Calculated properties

As measured, FePt (P4/mmm) has a net moment of 1.7 μB/atom.
Q: What does r²SCAN give for L10 iron platinum (space group P4/mmm, #123)?
A: The magnetic polarization J is 1.49 T and the spin polarization ratio at the Fermi level is -56 %.

Q: What does r2SCAN+rVV10 give for Tl2HgNpCl8 (space group P2/m, #10)?
A: The magnetic polarization J is 0.090 T.

Task: estimate the r2SCAN+rVV10 result for EuOBr (space group P4/nmm).
Answer: magnetic polarization J 1.14 T and spin polarization ratio at the Fermi level 100 %

Q: What does r²SCAN give for Ba2Y3Sn4 (space group P21/c, #14)?
A: The magnetic polarization J is 0.035 T and the spin polarization ratio at the Fermi level is -15 %.

Task: estimate the r²SCAN result for CuGa2GeO6 (space group P1, #1).
Answer: magnetic polarization J 0.12 T

Task: estimate the r2SCAN+rVV10 result for C10H18Cl4CoN2O2 (space group P-1, #2).
Answer: magnetic polarization J 0.090 T

Q: What does r²SCAN give for Y3Fe7B2 (space group P63/mmc)?
A: The magnetic polarization J is 0.91 T and the spin polarization ratio at the Fermi level is -7 %.

Q: What does r²SCAN give for MnFeSb (space group F-43m, #216)?
A: The magnetic polarization J is 0.43 T and the spin polarization ratio at the Fermi level is 95 %.

Task: estimate the r2SCAN+U result for K2V3MoF12 (space group R-3m).
Answer: magnetic polarization J 0.42 T and spin polarization ratio at the Fermi level 100 %

Task: estimate the r2SCAN+U result for SrFeOsO6 (space group P312).
Answer: magnetic polarization J 0.38 T and spin polarization ratio at the Fermi level -100 %

Q: What does r²SCAN give for Fe3Co5 (space group Im-3m, #229)?
A: The magnetic polarization J is 2.35 T and the spin polarization ratio at the Fermi level is -55 %.

Q: What does r²SCAN give for CePt4B (space group P6/mmm, #191)?
A: The magnetic polarization J is 0.11 T.

Task: estimate the r²SCAN result for K4Ac3PuO8 (space group R-3m, #166).
Answer: magnetic polarization J 0.19 T

Q: What does r²SCAN give for Ag6CoF12 (space group R-3)?
A: The magnetic polarization J is 0.13 T and the spin polarization ratio at the Fermi level is -100 %.

Q: What does r²SCAN give for Ba2PaO4 (space group Pbam, #55)?
A: The magnetic polarization J is 0.089 T and the spin polarization ratio at the Fermi level is 100 %.

Task: estimate the r²SCAN result for TiCo2Rh (space group P4/mmm, #123).
Answer: magnetic polarization J 0.64 T and spin polarization ratio at the Fermi level -82 %

Task: estimate the r2SCAN+rVV10 result for Ba6Bi2PTe (space group P21/c, #14).
Answer: magnetic polarization J 0.025 T and spin polarization ratio at the Fermi level 88 %

Q: What does r2SCAN+U give for Cs2Mn3PuF12 (space group C2/m, #12)?
A: The magnetic polarization J is 0.68 T and the spin polarization ratio at the Fermi level is 100 %.

Task: estimate the r2SCAN+rVV10 result for Hg2Cr2TaSe6 (space group C2/m, #12).
Answer: magnetic polarization J 0.23 T and spin polarization ratio at the Fermi level 60 %

Q: What does r²SCAN give for Y5Zn2Al (space group I4/mcm, #140)?
A: The magnetic polarization J is 0.050 T and the spin polarization ratio at the Fermi level is -3 %.

Q: What does r2SCAN+U give for Ni4AmO8 (space group C2/m, #12)?
A: The magnetic polarization J is 0.68 T.

Task: estimate the r²SCAN result for BaHfRuO6 (space group P312, #149).
Answer: magnetic polarization J 0.17 T

Task: estimate the r²SCAN result for Sc7PS5 (space group Cmcm, #63).
Answer: magnetic polarization J 0.036 T and spin polarization ratio at the Fermi level 2 %

Q: What does r2SCAN+U give for Ba3Mn2Ge4O14 (space group C2)?
A: The magnetic polarization J is 0.28 T.